First-principles data

crystal  space group  functional  remark  result  measured
Cs2Pt  P-3m1  HSE06+D3  -  theoretical least direct gap 2.24 eV; theoretical band gap with spin-orbit coupling 1.72 eV; density 6.34 g/cm³; energy above competing phases 144 meV/atom  -
NaBa<sub>2</sub>AcSe<sub>4</sub>  P2/m, no. 10  HSE06  -  theoretical least direct gap 2.30 eV; theoretical band gap with spin-orbit coupling 2.17 eV; theoretical least direct gap with spin-orbit coupling 2.17 eV  -
BaS2  C2/c  HSE06  -  theoretical least direct gap 2.75 eV  -
EuCoOS  P6<sub>3</sub>mc, no. 186  HSE06  -  theoretical least direct gap 0.68 eV  -
MgWO<sub>4</sub>·H<sub>2</sub>O  C2/c, no. 15  HSE06  -  theoretical least direct gap 6.48 eV; theoretical band gap with spin-orbit coupling 6.46 eV  -
gamma-glycine (C<sub>2</sub>H<sub>5</sub>O<sub>2</sub>N)  -  HSE06  -  theoretical least direct gap 6.93 eV; theoretical band gap with spin-orbit coupling 6.88 eV  optical gap = 4.86 eV (UV-vis transmission)
GeAs<sub>2</sub>Te<sub>4</sub>  R-3m, no. 166  HSE06+D3  -  theoretical least direct gap 0.37 eV  -
Rb<sub>3</sub>CaGe<sub>2</sub>Cl<sub>9</sub>  P-3m1, no. 164  r²SCAN+rVV10  -  theoretical least direct gap 2.74 eV  -
Cu<sub>2</sub>NiGeS<sub>4</sub>  C2, no. 5  r2SCAN  -  theoretical least direct gap 0.32 eV  Cu2NiGeS4 (I-4): band gap = 1.8 eV (film)
Tl<sub>2</sub>GeCl<sub>2</sub>F<sub>4</sub>  C2/m, no. 12  HSE06  -  theoretical least direct gap 5.17 eV; theoretical band gap with spin-orbit coupling 4.53 eV; theoretical least direct gap with spin-orbit coupling 4.91 eV  -
Rb2VBr4  I4/mmm  r²SCAN+U+rVV10  -  theoretical least direct gap 2.78 eV  -
ramsdellite MnO<sub>2</sub>  -  HSE06  -  theoretical least direct gap 3.07 eV  MnO2 (pyrolusite, P42/mnm): band gap = 0.25 eV
ordered Na<sub>0.5</sub>Li<sub>0.5</sub>TiO<sub>2</sub>  P1, no. 1  HSE06  -  theoretical least direct gap 1.77 eV  -
C<sub>12</sub>H<sub>8</sub>N<sub>4</sub>Nd<sub>2</sub>O<sub>14</sub>  C2/c, no. 15  HSE06  4f levels left out  theoretical least direct gap 4.54 eV  -
MgGa2S4  R-3m  r²SCAN+rVV10  -  theoretical least direct gap 1.69 eV  -
CaScH<sub>5</sub>  C2/c, no. 15  r2SCAN  -  theoretical least direct gap 2.37 eV  -
Mg8ZnN6  P63/mcm  HSE06  -  theoretical least direct gap 2.18 eV  -
MgSn<sub>2</sub>O<sub>5</sub>  Cmcm, no. 63  GW (G0W0@r²SCAN)  -  theoretical least direct gap 4.55 eV; quasiparticle weight at valence top 0.78; quasiparticle weight at conduction bottom 0.84; theoretical band gap with spin-orbit coupling 4.40 eV; theoretical least direct gap with spin-orbit coupling 4.56 eV  -
CrPS<sub>4</sub>  C2/m, no. 12  GW (G0W0@r²SCAN)  -  theoretical least direct gap 2.34 eV; theoretical band gap with spin-orbit coupling 2.34 eV; quasiparticle weight at valence top 0.74; quasiparticle weight at conduction bottom 0.75  optical gap = 1.4 eV (optical absorption edge)
La<sub>2</sub>MoO<sub>5</sub>  I4/m, no. 87  HSE06  -  theoretical least direct gap 1.64 eV  -
Ra<sub>2</sub>BiTaO<sub>6</sub>  R-3, no. 148  r2SCAN  -  theoretical least direct gap 3.10 eV; theoretical band gap with spin-orbit coupling 2.37 eV  -
Be<sub>3</sub>WN<sub>4</sub>  P-43m, no. 215  HSE06  -  theoretical least direct gap 4.46 eV  -
BaWO4  I41/amd  HSE06  -  theoretical least direct gap 6.12 eV; theoretical band gap with spin-orbit coupling 6.09 eV; theoretical least direct gap with spin-orbit coupling 6.12 eV  -
LiSnSbCl<sub>6</sub>  P312, no. 149  HSE06  -  theoretical least direct gap 3.05 eV; theoretical band gap with spin-orbit coupling 2.52 eV; theoretical least direct gap with spin-orbit coupling 2.98 eV  -